| Formula | Space group | Case | Theory | Cell volume per atom [Å^3/atom] | observed |
|---|---|---|---|---|---|
| Cu2TiZr3 | #99 | - | r2SCAN meta-GGA | 18.2 | - |
| NbNi5 | F-43m | at 1.5 GPa | TM | 11.5 | - |
| manganese silicon nitride | #33 | - | r2SCAN meta-GGA | 10.7 | volume = 10.83 Å³/atom (diffraction) |
| B4 zinc oxide | - | - | r2SCAN meta-GGA | 11.9 | volume = 11.90 Å³/atom (293 K, diffraction) |
| Am6MoO12 | #148 | - | r2SCAN meta-GGA | 14.6 | - |
| CoPt2Pd5 | I4/mmm | spins alternating (110) planes | DFT (PBEsol) | 14.2 | - |
| austinite calcium zinc arsenate hydroxide | - | - | r2SCAN meta-GGA | 11.1 | volume = 11.19 Å³/atom (diffraction) |
| A15 PtTi3 | - | - | DFT-LDA | 15.0 | volume = 15.91 Å³/atom (diffraction) |
| L12 Pt3Ag | Pm-3m | -1% uniaxial strain along [110] | DFT (PBEsol) | 15.3 | unstrained Pt3Ag (Pm-3m): volume = 14.83 Å³/atom (diffraction) |
| D88 Si3Zr5 | - | - | BEEF-vdW | 19.3 | volume = 18.71 Å³/atom (diffraction) |
| As4Hg9O16 | #161 | - | r2SCAN+rVV10 | 14.8 | - |
| Cu2In4LuY | #38 | - | DFT (PBEsol) | 20.5 | - |